Pt10CoNi (P2/m); r²SCAN (remark: not the ground state); spin polarisation near the Fermi level: -20.15 %
GdIBr (R3m); r²SCAN; bulk modulus: 15 GPa
Cu3Ag (Cmmm); r²SCAN; reflectance (450 nm): 57 %; reflectance (550 nm): 67 %; reflectance (633 nm): 76 %; reflectance (650 nm): 79 %
Ti3W2MoB4 (Amm2); r²SCAN; electrons per atom (filled shells, Ti 3d): 2.9; band centre from the Fermi level (filled shells, Ti 3d): -1.97 eV; electrons per atom (filled shells, W 5d): 4.9; band centre from the Fermi level (filled shells, W 5d): -3.05 eV; electrons per atom (filled shells, Mo 4d): 5.2; band centre from the Fermi level (filled shells, Mo 4d): -2.88 eV
RbBrCl2 (R-3m); r²SCAN; energy of formation: -1.26 eV/atom; vs experiment: RbBrCl2 (phase not stated): formation enthalpy -116.2 kcal/mol (298 K)
In5Bi3 (I4/mcm); PBEsol + SOC; resistivity rise at 300 K: 0.34 % per K; resistivity at 77 K: 39 μΩ cm; resistivity of 8nm wire along best of three axes at 300 K: 160 μΩ cm; current weighted mean free path at 300 K: 2.0 nm; Drude lifetime at 300 K: 3.7 fs; electronic thermal conductivity by Wiedemann Franz at 300 K: 4.5 W/(m K)
LaMnO4 (I4_1/amd); r²SCAN+U shifted to the HSE06 gap; refractive index at 589 nm (across c): 2.07; refractive index at 589 nm (along c): 2.28
Cs4PbCl6 (R-3c), conduction electrons; r²SCAN + SOC (remark: The electrons are so heavy that they may hop rather than move in bands, which the calculation assumes); Seebeck coefficient at 600 K (doping 1e+18 per cm³): -720 μV/K; Seebeck coefficient at 600 K (doping 1e+19 per cm³): -521 μV/K; Seebeck coefficient at 600 K (doping 1e+20 per cm³): -322 μV/K; Seebeck coefficient at 600 K (doping 1e+21 per cm³): -110 μV/K
hR24-WB3 (R-3m); HSE; energy of formation: -0.31 eV/atom
LaCrOSe2 (C2/m); r²SCAN; elastic constant (C46): 2.8 GPa
AlGeTe3 (P-31m); HSE06+D3(BJ); computed smallest direct gap: 1.768 eV
CaZn2GaAl (Imm2); r²SCAN; elastic constant (C44): 44.7 GPa; elastic constant (C55): 44.6 GPa; elastic constant (C66): 38.6 GPa
BaSrCu (Pm); r²SCAN+rVV10; net moment: 0.03 μB/atom
Tl2ZrI8 (C2/m); r²SCAN+rVV10; nearest neighbours (I–I): 2.85 Å; nearest neighbours (Zr–I): 2.86 Å; nearest neighbours (Tl–I): 3.07 Å
Na2TiOS2 (P2_1/c); r²SCAN+rVV10; density: 2.40 g/cm³; energy above competing phases: -8 meV/atom; cohesive energy: 4.64 eV/atom
Na4Ga3Ge3O12Cl (P-43n); r²SCAN; rms displacement along one axis at 298 K (Na): 0.129 Å; rms displacement along one axis at 298 K (Ga): 0.092 Å; rms displacement along one axis at 298 K (Ge): 0.088 Å; rms displacement along one axis at 298 K (O): 0.115 Å; rms displacement along one axis at 298 K (Cl): 0.146 Å
HfZrO4 (Pc), gallium-vacancy pair (Ga_Hf–V_O), ordered arrangement of the alloy atoms; PBE0; binding energy (positive if they attract) (Ga_Hf(0) + v_O(+2) → Ga_Hf–v_O(+2)): 0.79 eV; binding energy (positive if they attract) (Ga_Hf(-1) + v_O(+2) → Ga_Hf–v_O(+1)): 1.14 eV; binding energy (positive if they attract) (Ga_Hf(-1) + v_O(0) → Ga_Hf–v_O(-1)): 1.28 eV; binding energy (positive if they attract) (Ga_Hf(-1) + v_O(-1) → Ga_Hf–v_O(-2)): 1.27 eV; binding energy (positive if they attract) (Ga_Hf(-1) + v_O(-2) → Ga_Hf–v_O(-3)): 1.37 eV
CaTi2Pd9 (P4/mmm); r²SCAN; interband ε2 (0.5 eV): 39; interband ε2 (0.75 eV): 15; interband ε2 (1 eV): 16; interband ε2 (1.25 eV): 29; interband ε2 (1.5 eV): 46; interband ε2 (2 eV): 36
Cu6SnWS8 (F-43m), electrons; HSE06 + SOC; highest power factor over relaxation time (with a coefficient of at least 100 microvolt per K, 300 K): 2.0 ×10¹⁰ W/(m K² s); highest power factor over relaxation time (with a coefficient of at least 100 microvolt per K, 600 K): 11 ×10¹⁰ W/(m K² s)
YZn (Pnma); r²SCAN (remark: metallic, and in good metals electrons carry most of the heat); bulk over shear modulus: 1.94; longitudinal sound speed: 4.40 km/s; transverse sound speed: 2.44 km/s; mean sound speed: 2.71 km/s; Debye temperature: 283 K; minimum lattice thermal conductivity: 0.63 W/(m K); vs experiment: YZn (Pm-3m): Debye temperature 307 K (from the elastic constants, on a single crystal)
PtB (P-3m1); r²SCAN; shear modulus: 68.0 GPa; Young's modulus: 184 GPa; Poisson ratio: 0.36; density: 14.7 g/cm³; hydrostatic bulk modulus: 210 GPa; universal anisotropy index: 0.86; vs experiment: PtB (hexagonal, P63/mmc): density 17.25 g/cm³ (theoretical density from lattice)
Pd4Pt (R-3m); r²SCAN; unscreened plasma energy of free electrons: 7.08 eV; least unscreened plasma energy over polarisations: 6.50 eV; plasmonic quality −ε1/ε2 at 633 nm: 1.0; sunlight absorbed by an opaque piece: 23 %; daylight through a 10 nm film: 21 %; width of hyperbolic range: 0.00 eV
C2H6N2O (P2_12_12_1); r²SCAN+rVV10; energy above hull: 66 meV/atom; cohesive energy: 4.24 eV/atom; density: 1.33 g/cm³
AgVGe (P4/nmm); GGA-PBEsol (remark: without LO-TO splitting); top optical phonon: 271 cm-1